DFT results

## CaFe2As2 (space group I4/mmm)
r²SCAN results
total magnetic moment per atom: 0.0 μB/atom

## monoclinic Li2 S4 Si1 Zn1 (space group Pc), gap: HSE06, wavelength: 1030, thickness: 500
r2SCAN+rVV10 with independent particles and HSE06's gap, at 1030 nm results
real part of the refractive index at 1030 nm (provided the direct gap exceeds the photon energy): 2.13
birefringence at 1030 nm (if below the direct band gap): 0.019

## monoclinic Bi1 Mg2 Na3 O6 (space group C2/m)
r²SCAN results
mean atomic volume: 12 Å³ per atom

## orthorhombic Ca1 Cs2 F14 Fe1 Zr2 (space group Amm2)
r2SCAN+U results
mean atomic volume: 16 Å³ per atom

## orthorhombic Ga3 N5 Ti1 Zn1 (space group C222₁)
r²SCAN results
theoretical density: 5.62 g/cm³
energy relative to the most stable decomposition products: 36 meV/atom
atomization energy per atom: 4.64 eV atom⁻¹

## A15 V₃Co
PW91 results
mean atomic volume: 13 Å³ per atom

## trigonal Au2 Cu1 Y3 (space group P3̄m1)
PBEsol results
theoretical density: 9.235 g/cm³
mean distance to the closest neighbouring atom: 2.990 Å
lattice parameter a: 4.961 Å
c-axis lattice parameter: 6.109 Å
mean separation ⟨d⟩ between copper and its 8 closest neighbors: 3.043 Å
mean separation ⟨d⟩ between gold and its 8 closest neighbors: 3.045 Å

## double perovskite Nd₂NiRuO₆
r2SCAN+U results
theoretical density: 7.49 g/cm³
energy relative to the most stable decomposition products: -9 meV/atom

## monoclinic Hf2 O6 Ti1 (space group C2/c)
PBE results
theoretical density: 7.87 g/cm³
energy relative to the most stable decomposition products: 46 meV/atom
atomization energy per atom: 7.37 eV atom⁻¹

## δ′-NbN (space group P6₃/mmc), +2% biaxial strain in the (0001) plane
PBE results
mean atomic volume: 11 Å³ per atom
experiment: unstrained NbN (P63/mmc): volume = 10.55 Å³/atom (diffraction)

## monoclinic Ir2 Sc3 Y3 (space group P2₁/m)
a learned potential, on a structure that the potential relaxed and DFT didn't results
V_MLIP (MLIP-relaxed geometry, not DFT-relaxed): 23.71 Å³ per atom
formation energy from a machine-learning potential on its own relaxed structure without DFT relaxation: -0.575 eV atom⁻¹
ML-potential decomposition energy (negative if stable, structure relaxed by the potential and not by DFT): 46 meV/atom

## low quartz (SiO₂), +3.6% uniaxial strain along [0001], other dimensions held
BKS (force field) results
strain energy per atom: 5.120 meV/atom
stress along the uniaxial loading direction (positive for tension): 3.439 GPa